DFT results

Si6 Ti2 W1 in C222 was studied in PET-OMAD-S (machine-learned potential), where its lowest optical phonon at the zone centre (negative if imaginary) equals 130.3 cm⁻¹, its mean linear thermal expansion coefficient at 300 K equals 9.029 10⁻⁶/K, its mean Grüneisen parameter at 300 K equals 1.656, its heat capacity at constant pressure at 300 K equals 196.56 J/(mol K) and its entropy at 298.15 K equals 194.76 J/(mol K).
Within PET-OMAD-S (machine-learned potential), Ge1 Hf1 Te1 in P4/nmm is found to have a lowest optical phonon at the zone centre (negative if imaginary) of 78.74 cm⁻¹, a mean linear thermal expansion coefficient at 300 K of 10.72 10⁻⁶/K, a mean Grüneisen parameter at 300 K of 1.643, a heat capacity at constant pressure at 300 K of 73.23 J/(mol K) and an entropy at 298.15 K of 112.53 J/(mol K).
Within DFT (PBEsol), Ge1 O4 Sn1 in Cmmm is found to have a lowest optical phonon at the zone centre (negative if imaginary) of 116.5 cm⁻¹, a mean linear thermal expansion coefficient at 300 K of 4.511 10⁻⁶/K, a mean Grüneisen parameter at 300 K of 0.994, a heat capacity at constant pressure at 300 K of 110.16 J/(mol K) and an entropy at 298.15 K of 101.52 J/(mol K).
Nb1 Ru2 Ti1 in Fm-3m was studied in DFT-LDA, where its lowest optical phonon at the zone centre (negative if imaginary) equals 180.8 cm⁻¹, its mean linear thermal expansion coefficient at 300 K equals 7.363 10⁻⁶/K, its mean Grüneisen parameter at 300 K equals 2.081, its heat capacity at constant pressure at 300 K equals 97.44 J/(mol K) and its entropy at 298.15 K equals 128.88 J/(mol K).
Within DFT (PBEsol), MgBe2S3 in Cc is found to have a lowest optical phonon at the zone centre (negative if imaginary) of 112.4 cm⁻¹, a mean linear thermal expansion coefficient at 300 K of 5.742 10⁻⁶/K, a mean Grüneisen parameter at 300 K of 0.706, a heat capacity at constant pressure at 300 K of 118.26 J/(mol K) and an entropy at 298.15 K of 113.16 J/(mol K).
Within DFT (r2SCAN), Cu1 Pd1 in P-6m2 is found to have a lowest optical phonon at the zone centre (negative if imaginary) of 96.68 cm⁻¹, a mean linear thermal expansion coefficient at 300 K of 13.48 10⁻⁶/K, a thermal expansion coefficient across the c axis at 300 K of 15.14 10⁻⁶/K, a thermal expansion coefficient along the c axis at 300 K of 10.15 10⁻⁶/K, a mean Grüneisen parameter at 300 K of 2.343 and a heat capacity at constant pressure at 300 K of 49.56 J/(mol K).
MgAg2Sn in P4/mmm was studied in PET-OMAD-S (machine-learned potential), where its lowest optical phonon at the zone centre (negative if imaginary) equals 67.22 cm⁻¹, its mean linear thermal expansion coefficient at 300 K equals 22.43 10⁻⁶/K, its mean Grüneisen parameter at 300 K equals 2.259, its heat capacity at constant pressure at 300 K equals 101.16 J/(mol K) and its entropy at 298.15 K equals 175.44 J/(mol K).
Within DFT (r2SCAN), As3 In5 P2 in I-4m2 is found to have a lowest optical phonon at the zone centre (negative if imaginary) of 45.98 cm⁻¹, a mean linear thermal expansion coefficient at 300 K of 4.604 10⁻⁶/K, a mean Grüneisen parameter at 300 K of 0.587, a heat capacity at constant pressure at 300 K of 233.6 J/(mol K) and an entropy at 298.15 K of 363.8 J/(mol K).
Ag3 Cu1 in P4/mmm was studied in DFT (r2SCAN), where its lowest optical phonon at the zone centre (negative if imaginary) equals 81.76 cm⁻¹, its mean linear thermal expansion coefficient at 300 K equals 19.15 10⁻⁶/K, its mean Grüneisen parameter at 300 K equals 2.549, its heat capacity at constant pressure at 300 K equals 101.84 J/(mol K) and its entropy at 298.15 K equals 165.08 J/(mol K).
Within PET-OMAD-S (machine-learned potential), Ca1 Se3 Sr2 in P-3m1 is found to have a lowest optical phonon at the zone centre (negative if imaginary) of 78.58 cm⁻¹, a mean linear thermal expansion coefficient at 300 K of 15.82 10⁻⁶/K, a thermal expansion coefficient across the c axis at 300 K of 12.15 10⁻⁶/K, a thermal expansion coefficient along the c axis at 300 K of 23.16 10⁻⁶/K, a mean Grüneisen parameter at 300 K of 1.520 and a heat capacity at constant pressure at 300 K of 147.96 J/(mol K).
N5 Sc4 Y1 in Immm was studied in PET-OMAD-S (machine-learned potential), where its lowest optical phonon at the zone centre (negative if imaginary) equals 159.4 cm⁻¹, its mean linear thermal expansion coefficient at 300 K equals 8.515 10⁻⁶/K, its mean Grüneisen parameter at 300 K equals 1.805, its heat capacity at constant pressure at 300 K equals 196.4 J/(mol K) and its entropy at 298.15 K equals 169.5 J/(mol K).
Within DFT (PBEsol), Al3 As1 In1 N3 in Pm is found to have a lowest optical phonon at the zone centre (negative if imaginary) of 90.68 cm⁻¹, a mean linear thermal expansion coefficient at 300 K of 4.516 10⁻⁶/K, a mean Grüneisen parameter at 300 K of 0.809, a heat capacity at constant pressure at 300 K of 150.88 J/(mol K) and an entropy at 298.15 K of 148.40 J/(mol K).
O2 Si1 in Ama2 was studied in DFT (PBEsol), where its lowest optical phonon at the zone centre (negative if imaginary) equals 29.41 cm⁻¹, its mean Grüneisen parameter at 300 K equals 0.774, its heat capacity at constant pressure at 300 K equals 45.93 J/(mol K) and its entropy at 298.15 K equals 47.91 J/(mol K). Experiment gives O2 Si1 (amorphous, fused silica) a heat capacity of 44.1 J/(mol K) (298 K). Experiment gives O2 Si1 (quartz, P3121) a Grüneisen parameter of 0.675 (298 K). Experiment gives O2 Si1 (α-quartz, P3121) a standard entropy of 41.5 J/(mol K) (298.15 K).
Sb1 Sc1 Se3 in P21/m was studied in DFT (PBEsol), where its lowest optical phonon at the zone centre (negative if imaginary) equals 45.85 cm⁻¹, its mean linear thermal expansion coefficient at 300 K equals 4.327 10⁻⁶/K, its mean Grüneisen parameter at 300 K equals 0.178, its heat capacity at constant pressure at 300 K equals 119.85 J/(mol K) and its entropy at 298.15 K equals 200.05 J/(mol K).
Within PET-OMAD-S (machine-learned potential), Au1 Bi1 Ca1 Sr1 in F-43m is found to have a lowest optical phonon at the zone centre (negative if imaginary) of 39.11 cm⁻¹, a mean linear thermal expansion coefficient at 300 K of 25.93 10⁻⁶/K, a mean Grüneisen parameter at 300 K of 2.295, a heat capacity at constant pressure at 300 K of 103.16 J/(mol K) and an entropy at 298.15 K of 206.32 J/(mol K).
Within DFT (r2SCAN), Al5 As1 Ga1 N5 in R3 is found to have a lowest optical phonon at the zone centre (negative if imaginary) of 148.9 cm⁻¹, a mean linear thermal expansion coefficient at 300 K of 3.801 10⁻⁶/K, a mean Grüneisen parameter at 300 K of 0.811, a heat capacity at constant pressure at 300 K of 206.9 J/(mol K) and an entropy at 298.15 K of 167.6 J/(mol K).
Within DFT (r2SCAN), Te2 Zr1 in C2/m is found to have a lowest optical phonon at the zone centre (negative if imaginary) of 41.95 cm⁻¹, a mean linear thermal expansion coefficient at 300 K of 13.49 10⁻⁶/K, a mean Grüneisen parameter at 300 K of 1.030, a heat capacity at constant pressure at 300 K of 73.92 J/(mol K) and an entropy at 298.15 K of 130.98 J/(mol K). As measured, Te2 Zr1 (P-3m1) has a heat capacity of 74.1 J/(mol K) (298.15 K, low-temperature calorimetry) and a standard entropy of 124.2 J/(mol K) (298.15 K, low-temperature calorimetry).
Within PET-OMAD-S (machine-learned potential), Al2 Ga1 Sb3 in C222 is found to have a lowest optical phonon at the zone centre (negative if imaginary) of 58.15 cm⁻¹, a mean linear thermal expansion coefficient at 300 K of 4.535 10⁻⁶/K, a mean Grüneisen parameter at 300 K of 0.505, a heat capacity at constant pressure at 300 K of 138.90 J/(mol K) and an entropy at 298.15 K of 208.26 J/(mol K).
ScAl5N6 in P31m was studied in DFT (PBEsol), where its lowest optical phonon at the zone centre (negative if imaginary) equals 222.2 cm⁻¹, its mean electronic relative permittivity equals 5.040, its mean linear thermal expansion coefficient at 300 K equals 3.127 10⁻⁶/K, its mean Grüneisen parameter at 300 K equals 0.736, its heat capacity at constant pressure at 300 K equals 191.8 J/(mol K) and its entropy at 298.15 K equals 137.2 J/(mol K).
calcite-type CdCO3 was studied in DFT (r2SCAN), where its lowest optical phonon at the zone centre (negative if imaginary) equals 90.00 cm⁻¹, its mean linear thermal expansion coefficient at 300 K equals 7.372 10⁻⁶/K, its mean Grüneisen parameter at 300 K equals 0.958, its heat capacity at constant pressure at 300 K equals 80.90 J/(mol K) and its entropy at 298.15 K equals 96.50 J/(mol K). When it is measured, the linear thermal expansion coefficient is -5.6 10⁻⁶/K (otavite, along a, 293 to 593 K), the heat capacity is 82.39 J/(mol K) (G0_2 (calcite type), 298.15 K) and the standard entropy is 25.2 cal/(mol K) (298 K).
SrN2 in I4/mmm was studied in DFT (r2SCAN), where its lowest optical phonon at the zone centre (negative if imaginary) equals 247.7 cm⁻¹, its mean linear thermal expansion coefficient at 300 K equals 16.26 10⁻⁶/K, its thermal expansion coefficient across the c axis at 300 K equals 19.65 10⁻⁶/K, its thermal expansion coefficient along the c axis at 300 K equals 9.483 10⁻⁶/K, its mean Grüneisen parameter at 300 K equals 1.658 and its heat capacity at constant pressure at 300 K equals 62.22 J/(mol K).
Within DFT (PBEsol), LuOF in Pnma is found to have a lowest optical phonon at the zone centre (negative if imaginary) of 60.47 cm⁻¹, a mean linear thermal expansion coefficient at 300 K of 8.164 10⁻⁶/K, a mean Grüneisen parameter at 300 K of 1.121, a heat capacity at constant pressure at 300 K of 62.61 J/(mol K) and an entropy at 298.15 K of 68.61 J/(mol K).
Within DFT (PBEsol), As2 Fe1 in Pnnm (at 2 GPa) is found to have a lowest optical phonon at the zone centre (negative if imaginary) of 129.7 cm⁻¹, a mean linear thermal expansion coefficient at 300 K of 7.144 10⁻⁶/K, a mean Grüneisen parameter at 300 K of 1.406, a heat capacity at constant pressure at 300 K of 67.62 J/(mol K) and an entropy at 298.15 K of 74.91 J/(mol K). Measurements on As2 Fe1 (Pnnm) at ambient pressure find a heat capacity of 17.8 cal/(mol K) (single crystal, 283 to 373 K, constant value given for the temperature range). Measurements on As2 Fe1 (loellingite, Pnnm) at ambient pressure find a standard entropy of 80.06 J/(mol K) (298 K).
As2 Be2 Mg1 in P-3m1 was studied in DFT (r2SCAN), where its lowest optical phonon at the zone centre (negative if imaginary) equals 104.3 cm⁻¹, its mean linear thermal expansion coefficient at 300 K equals 12.37 10⁻⁶/K, its thermal expansion coefficient across the c axis at 300 K equals 11.01 10⁻⁶/K, its thermal expansion coefficient along the c axis at 300 K equals 15.07 10⁻⁶/K, its mean Grüneisen parameter at 300 K equals 1.379 and its heat capacity at constant pressure at 300 K equals 107.95 J/(mol K).